r²SCAN run on crystalline Sr–a-HfSiO4 interface (remark: a learned potential made the glass) finished: vacuum work function of the separated metal slab = 2.584 eV, unrelaxed W_ad = 3.001 J/m²
r2SCAN+U shifted to the HSE06 gap run on Mg2NiWO6 [P21/c] finished: static refractive index n(0) = 2.16, optical dielectric constant = 4.66, n(589 nm) = 2.24, long-wavelength birefringence = 0.061, Δn at 589 nm = 0.073, Abbe no. = 19
GGA-PBEsol run on PbSn3Se4 [Cmmm] finished: lowest optical phonon frequency at Γ (imaginary shown as negative) = -29.13 1/cm
HSE run on zincblende GaAs, copper-on-gallium substitution adjacent to an oxygen-on-arsenic substitution finished: pairing energy for p-type limit, E_F = E_v (positive means attraction) = 0.80 eV, pairing energy for E_F = E_v + E_g/2 (positive means attraction) = 1.27 eV, pairing energy for neutral defects (positive means attraction) = 1.84 eV
r²SCAN run on raspite-type PbWO4 (remark: without LO-TO splitting) finished: top zone-centre optical mode = 890 1/cm [experimental value: highest zone-centre phonon 870 cm⁻¹ (Raman spectroscopy)]
r2SCAN+rVV10 and r2SCAN run on Cu(C4H4N2)(SCN) [P2_1] finished: frequency of the most intense Raman mode = 2133 1/cm, area percentage of the strongest Raman peak = 30, absolute Raman efficiency of the dominant peak = 1600 ×10⁻⁹ per cm per sr, combined scattering efficiency of all Raman-active modes = 5300 ×10⁻⁹ per cm per sr, average high-frequency dielectric constant ε_∞ = 3.80
DFT-LDA run on MnAsSe4 [C2/m], sheet, 2 layers thick finished: net magnetization = 0.4 μB/atom
r²SCAN run on HfMnRhIr [F-43m] finished: relative change in magnetic moment per unit volumetric strain, (dM/M)/(dV/V) = 0.40, bulk modulus under hydrostatic loading = 201 GPa
HSE run on Y4Zr3O12 (12-3) [P1], outermost layer Y4Zr3O12, subsurface Y4Zr3O12, from the bulk band edges finished: conduction band minimum below the vacuum level = 0.6 eV
r²SCAN run on Ca3Ni2P3 [Cmcm] finished: interband contribution to ε_2 at 0.5 eV = 31, interband contribution to ε_2 at 0.75 eV = 9.8, interband contribution to ε_2 at 1 eV = 6.9, interband contribution to ε_2 at 1.25 eV = 7.0, interband contribution to ε_2 at 1.5 eV = 13, interband contribution to ε_2 at 2 eV = 6.2
r2SCAN+U run on K2CoPd2O6 [C2/m] finished: first-neighbor distance r(Pd–O) = 2.03 angstrom, first-neighbor distance r(Co–O) = 2.10 angstrom, first-neighbor distance r(K–O) = 2.67 angstrom
r²SCAN run on HfZrTi2Se8, sheet, +1% in-plane uniaxial strain perpendicular to the shortest lattice vector, other dimensions fixed finished: conduction band minimum below the vacuum level = 5.4 eV
HSE run on LiPO2F2 [C2/c] finished: computed smallest direct gap = 7.89 eV, computed band-gap energy (incl. SOC) = 7.85 eV
r²SCAN run on Ir6GaAl5 [Cmmm] finished: C11 = 419 GPa, C12 = 151 GPa, C13 = 186 GPa, C22 = 419 GPa, C23 = 187 GPa, C33 = 376 GPa
PET-OMat-S (machine-learned potential) run on AgCuTlInSe4 [I-4] (remark: without LO-TO splitting) finished: top zone-centre optical mode = 195 1/cm
r²SCAN run on BaCaAu4Sn2 [R-3m] finished: DOS at E_F with SOC = 0.44 per eV per atom